DFT results

BiCl3 (Cmcm)
functional: r²SCAN+D4
mass per unit volume: 5.15 g/cm³
energy relative to competing phases: -262 meV atom⁻¹
experiment: BiCl3 (Pna21): density = 4.75 g/cm³ (given as specific gravity)

ZrNI (P42/nmc)
functional: r²SCAN+rVV10
heat of formation: -1.64 eV atom⁻¹

rutile-type RhO2, at the lattice parameters of IrO2
functional: PBEsol
c-axis resistivity–mean free path product: 11.78 10⁻¹⁶ Ω m²

rocksalt SrSe (Fm-3m), (110)-oriented surface, film thickness 11.0 Å
functional: HSE06@PBE
theoretical electronic band gap: 2.59 eV
experiment: bulk SrSe (NaCl type, Fm-3m): band gap = 3.81 eV (single crystal, 2 K, indirect, X conduction band to Gamma valence band)

TaVH3 (P4/nmm)
functional: r2SCAN
mass per unit volume: 9.96 g/cm³
energy relative to competing phases: 41 meV atom⁻¹
cohesive energy per atom: 4.14 eV atom⁻¹
DOS at EF: 0.29 per eV per atom

MgBe2N2 (P-3m1)
functional: HSEsol
theoretical electronic band gap: 5.39 eV

Li2BaAu (P-3m1)
functional: r2SCAN
net magnetization: 0.00 μB per atom

RaBeBr4 (I41/a)
functional: r²SCAN+rVV10
heat of formation: -1.79 eV atom⁻¹

K3Au5Pb (Imma)
functional: r2SCAN
mass per unit volume: 9.11 g/cm³
energy relative to competing phases: -27 meV atom⁻¹
cohesive energy per atom: 2.86 eV atom⁻¹
DOS at EF: 0.20 per eV per atom

WV2Ru (Fm-3m)
functional: PBE
lowest zone-centre optic mode frequency (negative when imaginary): 196.6 cm⁻¹

Sc2InN3 (I4/mmm), uniaxially strained by -1.5% along [001]
functional: SevenNet-0 (machine-learned potential)
lowest zone-centre optic mode frequency (negative when imaginary): 140.2 cm⁻¹

LiCuNb2S4 (Pmma)
functional: r²SCAN+rVV10
mass per unit volume: 5.19 g/cm³
energy relative to competing phases: 46 meV atom⁻¹
cohesive energy per atom: 5.16 eV atom⁻¹

EuNi3Cu2 (P6/mmm)
functional: the free ion's multiplets
effective magnetic moment of the free f ion at 300 K: 3.1 Bohr magnetons

Zn2SeTe (P-4m2)
functional: PET-OMat-S (machine-learned potential)
lowest zone-centre optic mode frequency (negative when imaginary): 56.96 cm⁻¹

CaCu5-type ThCo5
functional: PBE
maximum on-site magnetic moment: 1.46 Bohr magnetons
spontaneous magnetization: 0.86 T
modulus of the electron spin polarization P(EF): 71 %
ferromagnetic stabilization energy relative to the lowest competing magnetic order: 56 meV per magnetic atom
experiment: ordered moment = 1.16 μB (for Co, magnetization), saturation moment per atom = 0.783 μB (0 K)

CaTiO3 (R-3)
functional: optB88-vdW
mean atomic volume: 12.3 Å^3/atom
experiment: CaTiO3 (Pnma): volume = 11.18 Å³/atom (diffraction)